When AgSc(SeO₄)₂ [C2/m, No. 12] is calculated with DFT (r2SCAN) (remark: without LO-TO splitting), the maximum zone-center phonon frequency (no LO-TO splitting) is 956 cm-1.
We ran DFT (LDA) on MoCl6 [R-3] (at 8 GPa) (remark: without LO-TO splitting) and found that its maximum zone-center phonon frequency (no LO-TO splitting) is 432 cm-1.
We ran r²SCAN+rVV10 on NaMgSb [P4/nmm, No. 129] (remark: without LO-TO splitting) and found that its maximum zone-center phonon frequency (no LO-TO splitting) is 285 cm-1.
When ScAlN2 [P4/mmm] (at 6 GPa) is calculated with DFT-PBEsol (remark: without LO-TO splitting), the maximum zone-center phonon frequency (no LO-TO splitting) is 655 cm-1.
When (NH4)2NaGaF6 [Fm-3m] is calculated with DFT (r2SCAN) (remark: has imaginary modes; without LO-TO splitting), the maximum zone-center phonon frequency (no LO-TO splitting) is 3494 cm-1.
We ran r²SCAN+rVV10 on ZrSn₂F₈ [C2/m, No. 12] (remark: without LO-TO splitting) and found that its maximum zone-center phonon frequency (no LO-TO splitting) is 586 cm-1.
When CuAgB₂S₂Se₂ [C2, No. 5] ((010) plane strained biaxially by +0.8%) is calculated with DFT (r2SCAN) (remark: without LO-TO splitting), the maximum zone-center phonon frequency (no LO-TO splitting) is 641 cm-1.
When M-type LuTaO4 [C2/c] is calculated with DFT (r2SCAN) (remark: without LO-TO splitting), the maximum zone-center phonon frequency (no LO-TO splitting) is 824 cm-1.
When TaNbAs₂ [Imm2, No. 44] ((001) plane strained biaxially by +2.4%) is calculated with DFT (LDA) (remark: without LO-TO splitting), the maximum zone-center phonon frequency (no LO-TO splitting) is 263 cm-1.
When MnIr₂Al₃ [P4/mmm, No. 123] is calculated with DFT-PBEsol (remark: without LO-TO splitting), the maximum zone-center phonon frequency (no LO-TO splitting) is 425 cm-1.
When wurtzite cadmium sulfide [P6₃mc, No. 186] (uniaxial strain ε = -1.5% along [1-100]) is calculated with DFT-PBEsol (remark: without LO-TO splitting), the maximum zone-center phonon frequency (no LO-TO splitting) is 299 cm-1. In the lab, CdS (F-43m) shows a highest zone-centre phonon of 246 cm⁻¹ (film, 4.1 nm, 100 K, in situ resonant Raman).
We ran PET-OMAD-S (machine-learned potential) on NbAl [Cmmm, No. 65] (remark: without LO-TO splitting) and found that its maximum zone-center phonon frequency (no LO-TO splitting) is 314 cm-1.
We ran hybrid DFT (HSE06) on SrZn₂GaSn [Imm2, No. 44] (remark: without LO-TO splitting) and found that its maximum zone-center phonon frequency (no LO-TO splitting) is 221 cm-1.
We ran DFT (r2SCAN) on RhAsO₄ [I4₁md, No. 109] (remark: without LO-TO splitting) and found that its maximum zone-center phonon frequency (no LO-TO splitting) is 852 cm-1.
We ran DFT-PBEsol on MgMoN2 [P63/mmc] (at 6 GPa) (remark: without LO-TO splitting) and found that its maximum zone-center phonon frequency (no LO-TO splitting) is 801 cm-1.
When KHf₂N₃ [P-3m1, No. 164] is calculated with DFT-PBEsol (remark: without LO-TO splitting), the maximum zone-center phonon frequency (no LO-TO splitting) is 630 cm-1.
We ran SevenNet-0 (machine-learned potential) on La₂MnPd₃P₄ [P-4m2, No. 115] (remark: not the ground state; without LO-TO splitting) and found that its maximum zone-center phonon frequency (no LO-TO splitting) is 270 cm-1.
We ran DFT-PBEsol on InPS₂ [R-3m, No. 166] (remark: without LO-TO splitting) and found that its maximum zone-center phonon frequency (no LO-TO splitting) is 299 cm-1.
When α-Ga₄GeO₈ is calculated with DFT (r2SCAN) (remark: without LO-TO splitting), the maximum zone-center phonon frequency (no LO-TO splitting) is 821 cm-1.
We ran DFT (r2SCAN) on RuCuZn₂ [P4/mmm, No. 123] (remark: without LO-TO splitting) and found that its maximum zone-center phonon frequency (no LO-TO splitting) is 265 cm-1.
We ran DFT-PBEsol on KInSTe [Cc, No. 9] (lattice parameters set to AgInSTe values) (remark: without LO-TO splitting) and found that its maximum zone-center phonon frequency (no LO-TO splitting) is 341 cm-1.
When perovskite potassium magnesium fluoride [Pm-3m, No. 221] is calculated with DFT (r2SCAN) (remark: without LO-TO splitting), the maximum zone-center phonon frequency (no LO-TO splitting) is 474 cm-1. When it is measured, the highest zone-centre phonon is 498 cm⁻¹ (cubic perovskite, highest of three infrared-active f1u modes, infrared absorption).
We ran SevenNet-0 (machine-learned potential) on Mg₂Sc₂Cu [I4/mmm, No. 139] (uniaxial strain ε = -0.5% along [100]) (remark: without LO-TO splitting) and found that its maximum zone-center phonon frequency (no LO-TO splitting) is 210 cm-1.
When MgHgZnTe3 [Cm] is calculated with DFT (r2SCAN) (remark: without LO-TO splitting), the maximum zone-center phonon frequency (no LO-TO splitting) is 255 cm-1.
We ran PET-MAD-S 1.6 (machine-learned potential) on Sr₄Te₃ [R-3m, No. 166] (uniaxial strain ε = +1% along [11-20]) (remark: without LO-TO splitting) and found that its maximum zone-center phonon frequency (no LO-TO splitting) is 162 cm-1.
We ran MACE-MPA-0 (machine-learned potential) on GaInSSe [R3m, No. 160] (remark: doubtful: it relaxed to a cell whose proportions differ from the given one's by over 8%; without LO-TO splitting) and found that its maximum zone-center phonon frequency (no LO-TO splitting) is 265 cm-1.
When Na₃AuS₂ [R-3c, No. 167] is calculated with DFT (r2SCAN) (remark: without LO-TO splitting), the maximum zone-center phonon frequency (no LO-TO splitting) is 363 cm-1.
We ran DFT-PBEsol on Ca2CN2F2 [P-3m1] (remark: without LO-TO splitting) and found that its maximum zone-center phonon frequency (no LO-TO splitting) is 2151 cm-1.
When Zr2CuSn [P4/mmm] (on the lattice of Ti2CuSn) is calculated with HSE12s (remark: without LO-TO splitting), the maximum zone-center phonon frequency (no LO-TO splitting) is 304 cm-1.
When Ba2Sr2Sb2S [I4/mmm] is calculated with r²SCAN+rVV10 (remark: has imaginary modes; without LO-TO splitting), the maximum zone-center phonon frequency (no LO-TO splitting) is 338 cm-1.
We ran optB88-vdW on TaGeAs [I4mm, No. 107] (remark: without LO-TO splitting) and found that its maximum zone-center phonon frequency (no LO-TO splitting) is 223 cm-1.
We ran r²SCAN+rVV10 on Ba₂ZnBiAs [P2₁/m, No. 11] (remark: without LO-TO splitting) and found that its maximum zone-center phonon frequency (no LO-TO splitting) is 256 cm-1.